Simulation summary

| Crystal | Space group | Case | Functional | Remark | Result | experiment |
|---|---|---|---|---|---|---|
| PZT 50/50 (Pb₂ZrTiO₆) | R3m | Hᵢ, in the growth limit that most favours this defect | r²SCAN with HSE06 band edges | - | energy of formation for net charge +1 with the electron chemical potential at the VBM -1.18 eV; energy of formation for net charge -1 with the electron chemical potential at the VBM 5.07 eV | - |
| SrGeSeO₆ | P312 | - | HSE06 hybrid DFT | - | computed energy band gap 4.8 eV | - |
| huntite-type samarium ferroborate | - | - | HSE06 hybrid DFT | 4f moments left out | largest unsigned sphere-projected magnetic moment among iron sites 4.08 μB | - |
| Cu₃Al | I4/mmm | - | r2SCAN meta-GGA | - | reflectance at 450 nm 50 %; reflectance at 550 nm 36 %; reflectance at 633 nm 87 %; reflectance at 650 nm 89 % | - |
| BaGe3 | I4/mmm | - | r²SCAN+rVV10 | - | ρ 6.10 g cm⁻³; energy above the convex hull of competing phases 115 meV per atom; cohesive energy per atom 3.97 eV/atom; density of states at the Fermi level 0.38 per eV per atom | - |
| potassium μ-oxo-bis(pentachlororuthenate(IV)) (K₄Ru₂OCl₁₀) | I4/mmm | (0 0 1) surface plane, terminated by a half layer of K, with Cl beneath, from the bulk band edges | HSE06 hybrid DFT | - | conduction band minimum below the vacuum level 4.5 eV | - |
| C₅H₇N₅O₆ | P1̄ | - | r²SCAN+rVV10 | - | bulk modulus divided by modulus of rigidity 2.49; vl 4.65 km/s; shear-wave speed cs 2.38 km/s; vm 2.66 km/s; Debye temperature TD 385 K; minimum phonon thermal conductivity 1.2 W m⁻¹ K⁻¹ | - |
| UNiGa | P-62m | - | DFT (PBEsol) | - | a-axis length 6.446 Å; cell parameter along the c axis 4.062 Å; ρ 12.49 g cm⁻³; ⟨dNN⟩ 2.601 Å | a = 6.701, c = 4.009 Å (diffraction), density 11.6 g/cm³ (300 K) |
| Na₄Ce₃PaTe₈ | R3̄m | - | r²SCAN+rVV10 | - | magnetic moment at the Ce site 1.11 μB; magnetic moment at the Pa site 1.47 μB | - |
| Fe₂Co₃ | C2/m | - | r2SCAN meta-GGA | - | G 113 GPa; modulus of elasticity 284 GPa; Poisson ratio 0.26; ρ 8.48 g cm⁻³; hydrostatic bulk modulus 198 GPa; universal anisotropy factor AU 0.61 | - |
| I-42d CuInS2(110) on Fm-3m LaN(100) | - | - | r²SCAN+rVV10 | - | ideal work of separation 1.08 J m⁻²; minimum atom–atom distance between film and substrate 1.92 Å; interface dipole 2.62 eV | - |
| Pb₄(BO₃)₂(SO₄) | P2₁/c | - | rVV10 | - | a-axis length 6.939 Å; unit-cell edge length b 16.124 Å; cell parameter along the c axis 9.715 Å; beta 110.64 ° | - |